{"formula": "K2HgCl4·H2O", "sg": "Pbam", "observed": "volume 21.38 Å³/atom (diffraction)", "xc": "r2SCAN meta-GGA", "volume per atom [Å³ per atom]": 21.4}
{"formula": "Sr3Fe2O5", "sg": "Immm", "xc": "r2SCAN meta-GGA", "modulus of rigidity [GPa]": 61, "modulus of elasticity in tension [GPa]": 154}
{"formula": "Ce2OsN3", "sg": "Immm", "xc": "r2SCAN meta-GGA", "unscreened Drude plasma energy [eV]": 3.44, "minimum unscreened plasma energy over polarizations [eV]": 0.75, "energy of the lowest plasmon mode [eV]": 13.95, "LSPR quality factor −ε′/ε″ (λ = 633 nm)": 0.54, "absorptance averaged over the solar spectrum in the opaque limit [%]": 48, "T_vis of a 10 nm film [%]": 43}
{"formula": "K2MnAuBr6", "sg": "I4/m", "xc": "r²SCAN+SOC", "spin magnetization [T]": 0.16}
{"formula": "Cs3MnH5", "sg": "I4/mcm", "case": "Rb_Cs (8-fold site), substitution level 1/12", "xc": "HSE06 hybrid DFT", "substitution energy E_sub [eV]": 0.05}
{"formula": "C10H14Cu2I2N4Se2", "sg": "P21/c", "xc": "r²SCAN+rVV10", "energy of exfoliation [meV Å⁻²]": 21.1, "E_exfol/atom [meV per atom]": 26, "monolayer IP [eV]": 3.08}
{"formula": "CuGaTiTe3", "sg": "P21/m", "xc": "r²SCAN+rVV10", "density of states at the Fermi level [per eV per atom]": 0.10}
{"formula": "Sr3Zn2In", "sg": "Cmmm", "xc": "r2SCAN meta-GGA", "interband ε_2 at 0.5 eV": 69, "interband ε_2 at 0.75 eV": 28, "interband ε_2 at 1 eV": 19, "interband ε_2 at 1.25 eV": 14, "interband ε_2 at 1.5 eV": 13, "interband ε_2 at 2 eV": 12}
{"formula": "OsAl", "sg": "Pm-3m", "observed": "density 13.288 g/cm³ (X-ray)", "xc": "r2SCAN meta-GGA", "modulus of rigidity [GPa]": 133, "modulus of elasticity in tension [GPa]": 340, "Poisson coefficient": 0.28, "crystal density [g/cm^3]": 13.4, "K [GPa]": 257, "Ranganathan–Ostoja-Starzewski anisotropy index": 0.33}
{"formula": "InAsS4", "sg": "I-4", "case": "Si_As, in the growth regime where the defect forms most readily", "xc": "r²SCAN+rVV10 with HSE06 band edges", "defect formation enthalpy with the Fermi energy at midgap [eV]": 0.05}
{"formula": "PbTi2O6", "sg": "C2/m", "case": "temp. 300 K", "xc": "r2SCAN meta-GGA", "phonon frequency below which 50% of the heat is carried for a grain size of 100 nm [1/cm]": 106, "phonon frequency below which 90% of the heat is carried for a grain size of 100 nm [1/cm]": 400}
{"formula": "NbWAl6", "sg": "C2/m", "case": "(010) surface, 7.7 Å film", "xc": "DFT (PBEsol)", "surface energy γ [J/m2]": 1.98}
{"formula": "Na2ScPuO6", "sg": "R-3", "xc": "r²SCAN+U", "formation energy relative to the convex hull [meV per atom]": 50, "crystal density [g/cm^3]": 5.64}
{"formula": "BaB2S4", "sg": "Cc", "xc": "r²SCAN shifted to the HSE06 gap", "refractive index at 589 nm for light polarized at 47° to a": 2.18, "RI at 589 nm (along b)": 2.27, "refractive index at 27° from [001] at a wavelength of 589 nm": 2.30}
{"formula": "Y3AuGa12", "sg": "P4/mmm", "xc": "r2SCAN meta-GGA", "ρλ along the worst axis [×10⁻¹⁶ Ω m²]": 28.2}
{"formula": "TaPtS5", "sg": "Cmcm", "xc": "HSE06+SOC", "300 K intrinsic carrier concentration [cm⁻³]": 2.7e+21, "600 K intrinsic carrier concentration [cm⁻³]": 2.7e+21, "900 K intrinsic carrier concentration [cm⁻³]": 2.8e+21}